First-principles data

| compound | symmetry | case | observed | functional | calculated band gap [eV] |
|---|---|---|---|---|---|
| Mg2MnTe3 | Cc, monoclinic | - | - | HSE | 3.2 |
| C16H18FNO2 | C2 | - | - | HSE | 5.1 |
| Rb2HfTeO6 | Fm-3m, cubic | - | - | HSE | 4.0 |
| SrAg2Te2 | Pnma | - | - | HSE | 1.4 |
| PtGa2Cl8 | C2/m | - | - | r2SCAN+rVV10 | 2.5 |
| Sc2Pd2Pb | P4/mbm, tetragonal | ε_biax = -1.5% in the (110) plane | - | GGA-PBEsol | 0.0 |
| Ag4Sn | I4/m, tetragonal | - | - | r2SCAN-L | 0.0 |
| TaAg2Al2Ge | I4/mmm, tetragonal | at the lattice parameters of TaNi2Al2Ge | - | HISS+SOC | 0.0 |
| CrSBr (chromium sulfide bromide) | F-43m, cubic | - | CrSBr (FeOCl-type layered, Pmmn): band gap 1.54 eV (scanning tunnelling spectroscopy) | HSE | 2.3 |
| Ag2MnCr2Se6 | C2/m, monoclinic | - | - | r²SCAN | 0.2 |
| SnONH | R3m, rhombohedral | - | - | HSE06+D3 | 3.6 |
| CaTiVIr2 | I-4m2, tetragonal | - | - | r²SCAN | 0.0 |
| LiNbO3-type magnesium metastannate | - | - | MgSnO3 (phase not stated): optical gap 3.38 eV (film, direct allowed, spray-deposited from 1:1 Mg:Sn solution, annealed at 500 C, Tauc plot) | DD-r2SCANH with spin-orbit coupling | 5.5 |
| Co(OH)2 (cobalt hydroxide) | C2/m, monoclinic | - | - | HSE | 4.3 |
| CsK5Ru2O9 | Pnma, orthorhombic | - | - | HSE | 2.1 |
| UCo2Ni2In | Pm, monoclinic | - | - | HSE | 0.0 |